Calculated properties

monoclinic Na$_{4}$GeSe$_{4}$·14H$_{2}$O (space group C2) was studied in r²SCAN+rVV10, where its cell volume per atom equals 10.4 Å³/atom. In the lab, it shows a volume of 10.98 Å³/atom (diffraction).

monoclinic PdTeO$_{3}$ (space group P2$_{1}$/m) ((001) biaxial strain, ε = -1%) was studied in HSE12, where its E$_{onset}$ (α = 10 μm⁻¹) equals 3.802 eV, its reflectivity at 589 nm equals 15.78 %, its n(589 nm) equals 2.318, its k (589 nm) equals 0.000, its n(193 nm) equals 2.605 and its k (193 nm) equals 1.584.

Within r2SCAN, cubic CuIn$_{2}$S$_{4}$ (space group Fd-3m) is found to have a modulus of elasticity in shear of 28 GPa and an E of 75 GPa.

Hf4NiC2 (space group Cmcm) was studied in r2SCAN, where its ⟨V$_{Bader}$⟩(Hf) equals 13.9 Å³, its ⟨V$_{Bader}$⟩(Ni) equals 21.4 Å³ and its ⟨V$_{Bader}$⟩(C) equals 14.3 Å³.

Within r2SCAN, orthorhombic Mg$_{3}$MnN$_{3}$ (space group Cmcm) is found to have a maximum spin moment within an atomic sphere of 1.61 μ_B.

Within r2SCAN, cubic HfTaCo$_{4}$ (space group F-43m) is found to have a L* of 82, a CIE a* of 2, a CIE b* of 0.00 and a CIE 1976 a,b chroma of 2.

VCr3Al2C2 (space group P3m1) was studied in r2SCAN, where its bulk modulus K equals 158 GPa.

cubic SrCaSc$_{4}$O$_{8}$ (space group F-43m) ((110) biaxial strain, ε = +1.5%) was studied in rigid-ion Morse (force field), where its energy difference ΔE with respect to the unstrained lattice equals 3.815 meV/atom and its avg. in-plane stress (+ = tension) equals 2.942 GPa.

melt-quenched amorphous Ga$_{0.43}$Ge$_{0.3}$Zn$_{0.27}$O$_{1.52}$ was studied in r²SCAN+rVV10 (remark: a learned potential made the glass; this method failed its lab check; its conductivities tend to be low), where its κ$_{AF}$(300 K) equals 0.781 W/(m K) and its thermal diffusivity α at room temperature equals 0.312 mm²/s.

Within HSE06, trigonal Co$_{2}$AlGa$_{2}$ (space group P-3m1) is found to have a C$_{33}$ of 339.2 GPa, a C$_{44}$ of 59.09 GPa, a Poisson's ratio (Hill) of 0.296, a longitudinal wave speed c$_{L}$ in a polycrystal of 5.982 km/s, a polycrystalline shear wave velocity of 3.220 km/s and a Debye temperature from elastic wave velocities of 452.8 K.

Within PBEsol, tetragonal Ca$_{2}$CuN$_{2}$ (space group I4/mmm) is found to have a bulk modulus K of 92 GPa.

Within r2SCAN, monoclinic Li$_{4}$PdGaO$_{6}$ (space group C2) is found to have a cell volume per atom of 8.8 Å³/atom.